Calculated properties

DFT-r2SCAN gives CsCl-type RuSi a density of electronic states g(E) within roughly 0.2 eV on either side of the Fermi level of 0.108 states/eV per atom, an orientationally averaged unscreened plasma frequency of 5.732 eV and an orientation-averaged ρλ product of 17.89 10⁻¹⁶ Ω m².

DFT-r2SCAN gives Cu (+1.5% biaxial strain in the (001) plane) a density of electronic states g(E) within roughly 0.2 eV on either side of the Fermi level of 0.286 states/eV per atom, an average electron speed at the Fermi level of 11.39 10⁵ m/s, an orientationally averaged unscreened plasma frequency of 9.230 eV, an unscreened plasma energy in the basal plane of 9.239 eV, an intraband plasma frequency ωp (E ∥ c) of 9.212 eV and an orientation-averaged ρλ product of 6.622 10⁻¹⁶ Ω m². Measurements on unstrained Cu (Fm-3m) find a plasma energy of 8.8 eV (Drude fit to optical data) and a plasma energy of 9.3 eV (optical constants).

r2SCAN+rVV10 predicts that Ga2ICl7 [C2, no. 5] has a mean atomic volume of 30.9 Å³/atom.

HSE06 with spin-orbit coupling gives GeH [P6_3/mmc, no. 194] a minimum direct gap minus fundamental gap from HSE06 with spin-orbit coupling of 0.00 eV and a decrease in the HSE06 bandgap on including SOC of 0.10 eV.

DFT-PBE predicts that antifluorite Na2S [Fm-3m, no. 225] (at 2 GPa) has a mean atomic volume of 22.4 Å³/atom. As measured, Na2S (Fm-3m) at ambient pressure has a volume of 23.39 Å³/atom (diffraction).

DFT-PBEsol gives ringwoodite (Mg2SiO4) (-1.6% uniaxial strain along [110]) a static dielectric constant κ of 7.7. As measured, unstrained Mg2SiO4 (Pnma) has a static permittivity of 6.22.

r2SCAN+rVV10 gives ScRbI3 [P6_3/mmc, no. 194] a smallest eigenvalue of the plasma frequency tensor of 0.83 eV and a solar absorptance of a flat surface of 84 %.

DFT-r2SCAN predicts that CsCuF6 [P42/mcm] has a theoretical density of 3.55 g/cm^3, a decomposition energy ΔEd (compound minus competing phases) of 49 meV atom⁻¹ and a cohesive energy (E_coh) of 2.85 eV per atom.

DFT-r2SCAN predicts that PbPtLa [P6_3/mmc, no. 194] has a mean atomic volume of 25.4 Å³/atom.

DFT-r2SCAN predicts that Gd2RbCl7 [Cmmm, no. 65] has a mean atomic volume of 31.3 Å³/atom.

DFT-r2SCAN predicts that ZrLiCsS3 [Cmcm, no. 63] (remark: without LO-TO splitting) has a highest optical phonon frequency at Γ of 498 cm^-1.

DFT-r2SCAN gives Zr2LuN2 [Immm, no. 71] a mean atomic volume of 15.3 Å³/atom.

revPBE gives Si2P2O [Cmc2_1, no. 36] a me* of 0.43 mₑ.

AM05 gives HfSiC2 [P3m1, no. 156] (at 6 GPa) a mean atomic volume of 12.5 Å³/atom.

DFT-r2SCAN predicts that Ga2La2I [P6_3/mmc, no. 194] has a r2SCAN resistivity of a square wire of width 8 nm at room temperature of 58.0 μΩ·cm.

DFT-r2SCAN predicts that Mo2Nb2Sr3BaO12 [P4/n, no. 85] has a total magnetic moment per atom of 0.00 Bohr magnetons per atom.

DFT-r2SCAN gives Ni2YbGe2 [I4/mmm, no. 139] a total magnetic moment per atom of 0.00 Bohr magnetons per atom.

DFT-r2SCAN predicts that Ni4LaSi [Cmmm, no. 65] has a theoretical density of 7.87 g/cm^3, a decomposition energy ΔEd (compound minus competing phases) of -15 meV atom⁻¹, a cohesive energy (E_coh) of 5.04 eV per atom and a D(EF) of 0.64 per eV per atom.

r2SCAN+U gives FeSbO4 [P2_12_12, no. 18] a theoretical density of 6.14 g/cm^3. Experimentally, FeSbO4 (rutile, P42/mnm) has a density of 6 g/cm³ (powder).

PET-OMat-S (machine-learned potential) predicts that Ni2CoFe3 [Pmmm, no. 47] has an E_form of -0.02 eV per atom.

PET-OMAD-S (machine-learned potential) predicts that ZnTe (+1.5% biaxial strain in the (001) plane) has a strain energy per atom of 2.381 meV atom⁻¹ and a mean in-plane stress (negative in compression) of 0.900 GPa.

DFT-PBEsol predicts that LiAlO2 [I41/amd] has a frequency of the lowest Γ-point optical mode (negative values denote imaginary frequencies) of 184.5 cm^-1, an average κL at room temperature of 22.10 W m⁻¹ K⁻¹, a κL perpendicular to c at room temperature of 23.78 W m⁻¹ K⁻¹, a κL along the c axis at room temperature of 18.76 W m⁻¹ K⁻¹ and an average lattice thermal conductivity of the isotopically pure crystal at room temperature of 22.24 W m⁻¹ K⁻¹. In experiments on LiAlO2 (P41212), the thermal conductivity is 13.5 W/(m K) (300 K, experimental value quoted from Ortiz et al.).

PET-OMAD-S (machine-learned potential) gives cubic Mg2Si (+0.5% biaxial strain in the (110) plane) a strain energy per atom of 0.390 meV atom⁻¹ and a mean in-plane stress (negative in compression) of 0.589 GPa.

DFT-PBEsol predicts that TlSbB2O6 [R-3, no. 148] has a mean atomic volume of 13.3 Å³/atom.